Simulation summary

GeSiC2 (space group P-4m2, No. 115), +1% (100) biaxial strain | DFT-PBEsol | bulk modulus 190 GPa
BaRh2Si2 (space group I4/mmm, No. 139) | DFT-PBE | calculated band gap 0.00 eV
wurtzite GaAs (space group P63mc) | r2SCAN+rVV10, averaged at 300 K | mean hole mass 0.54 mₑ [experiment: GaAs (F-43m): hole mass 0.5 m_e (averaged)]
Nb2BS2 (space group R-3m, No. 166) | DFT-PBE | magnetic moment 0.00 μB/atom
K3MnSe4 (space group I-43m, No. 217) | DFT-r2SCAN | volume 31.0 Å³/atom
TiOF (titanium(III) oxyfluoride) (space group P2_1/c, No. 14), non-spin-polarized | r2SCAN+D4 | formation energy -3.40 eV/atom
MgCd3Te4 (space group Cm, No. 8) | PET-OMAD-S (machine-learned potential) | bulk modulus 39 GPa
Zr6OsPb2 (space group P-62m, No. 189) | PBEsol with the coupling to phonons | Sommerfeld coefficient γ 56.54 mJ/(mol K²)
YRu2B2 (space group Fddd, No. 70) | DFT-r2SCAN | magnetic moment 0.00 μB/atom
Mg2SiSe6S, isolated sheet | DFT-PBE | calculated smallest direct gap 1.351 eV
TlSn2SbO8 (space group Imm2, No. 44) | r2SCAN+rVV10 | bulk modulus 189 GPa
AgZnF3 (space group R-3c, No. 167) | DFT-r2SCAN | density 6.15 g/cm³ | energy above competing phases -5 meV/atom | cohesive energy 3.42 eV/atom
ThZr2GeO8 (space group I-42m) | an independent-particle absorption spectrum (r2SCAN, shifted to HSE06's gap) (remark: by direct transitions alone, 0.45 eV above the indirect gap) | photon energy at which absorption reaches 1 per μm 6.08 eV
CaBe2As2 (space group P-3m1, No. 164) | HSE06+D3 | calculated least direct gap 2.03 eV | density 4.14 g/cm³ | energy above competing phases -107 meV/atom
W2RuPt (space group Pmm2, No. 25) | PET-OMAD-S (machine-learned potential) | formation energy -0.13 eV/atom
half-Heusler MgCuSn | r2SCAN, from the optical spectrum | plasma energy of the free electrons 7.10 eV
Nb (niobium), -0.75% (001) biaxial strain | DFT-PBEsol | density 8.846 g/cm³ | mean distance to the nearest neighbour 2.830 Å | shortest distance from Nb to its first shell of neighbours 2.830 Å | longest distance from Nb to its first shell of neighbours 2.830 Å | strain normal to the (001) plane 0.886 % [experiment: unstrained Nb (bc cubic, Im-3m): density 8.57 g/cm³ (293 K)]
NbSiC2 (space group R3m, No. 160) | DFT-PBEsol (remark: without LO-TO splitting) | highest zone-center phonon 699 cm-1
CsNbCl3 (space group P-6m2, No. 187) | r2SCAN+rVV10 | formation energy -1.81 eV/atom
BaTeO3 (space group P21/m) | DFT-r2SCAN | density 5.54 g/cm³ | energy above competing phases -31 meV/atom | cohesive energy 4.66 eV/atom
GdCuS2 (space group P2_1/c, No. 14) | DFT-PBE | largest atomic moment 6.87 μB | magnetisation 0.00 T | lead of parallel spins over the best other order -4 meV per magnetic atom
Li-doped SnSe (10^19.75 cm⁻³) grown at 500 °C with an anion share of 1 | HSE (33% exact exchange) defect energies in mass action (remark: in holes, at the solubility limit) | log10 of the doping limit per cm³ 19.32
PbCdSe2 (space group R-3m, No. 166) | DFT-PBEsol | elastic constant C33 86.50 GPa | elastic constant C44 30.23 GPa | Poisson's ratio (Hill average) 0.325 | longitudinal speed of sound in a polycrystal 3.485 km/s | transverse speed of sound in a polycrystal 1.774 km/s | elastic Debye temperature 201.7 K
DyNiGe3 (space group Cmmm) | DFT-r2SCAN | density 8.22 g/cm³ | energy above competing phases -12 meV/atom | states at Fermi level 0.25 per eV per atom
AgTaS3 (space group Cmcm, No. 63) | r2SCAN+rVV10 | density 6.97 g/cm³ | energy above competing phases -29 meV/atom | cohesive energy 4.96 eV/atom [experiment: AgTaS3 (phase not stated): density 6.82 g/cm³ (orthorhombic, layered)]
AgInBr4 (space group P2_1/c, No. 14) | DFT-r2SCAN | electron effective mass 0.58 m_e
U2PS (space group R-3m) | DFT-r2SCAN | volume 22.5 Å³/atom
CsCu2I3 (space group F-43m, No. 216) | DFT-HSE06 | calculated band gap 2.24 eV
OsO2 (osmium dioxide) (space group P4_2/mnm, No. 136) | DFT-PBEsol | resistivity at 300 K 30.5 μΩ cm [experiment: resistivity 16 μΩ cm (single crystal, 295 K)]
Li2MgH4 (space group I4/mmm) | DFT-r2SCAN | electronic permittivity by r2SCAN 3.52
Al2(BO3)F3 (space group R32, No. 155) | DFT-r2SCAN | density 3.61 g/cm³ | energy above competing phases 48 meV/atom | cohesive energy 6.07 eV/atom
Ti2Mn4Au3 (space group P4/nmm, No. 129) | DFT-r2SCAN | density 10.46 g/cm³ | energy above competing phases 30 meV/atom | cohesive energy 3.95 eV/atom | states at Fermi level 0.41 per eV per atom